Experimental results

Measurements on Cr2B (Fe2B type, I4/mcm, 12 atoms per cell) yield a unit cell volume of 115.6 Å³. By experiment, one obtains for C6H8O2N3Cl (P21/c, 80 atoms per cell, 298 K, diffraction) a unit cell volume of 830.3 Å³. By experiment, one obtains for CdTe (zincblende, F-43m, 8 atoms per cell) a unit cell volume of 270.1 Å³. Measurements on Y3Fe62B14 (Im-3m, Z = 2, diffraction) yield a unit cell volume of 1888 Å³. By experiment, one obtains for CsSiP2O7F (P21, 24 atoms per cell, 200 K, diffraction) a unit cell volume of 343 Å³. By experiment, one obtains for VTe (NiAs type, P63/mmc, Z = 2, 298 K) a unit cell volume of 82.44 Å³. Measurements on PuNi2 (Cu2Mg type, Fd-3m, Z = 8, Ni-rich, X-ray diffraction) yield a unit cell volume of 360.2 Å³. By experiment, one obtains for Rb2NiF6 (Fm-3m, 36 atoms per cell, diffraction) a unit cell volume of 605.9 Å³. Measurements on La2Zr2O7 (Fd-3m, 88 atoms per cell, powder XRD) yield a unit cell volume of 1266 Å³. Measurements on SnF4 (tetragonal, I4/mmm, 10 atoms per cell) yield a unit cell volume of 130.1 Å³. Measurements on Cr2Se3 (R-3, hexagonal axes, Z = 6, diffraction) yield a unit cell volume of 584.6 Å³. By experiment, one obtains for AuMg (cP2, Pm-3m, Z = 1) a unit cell volume of 34.97 Å³.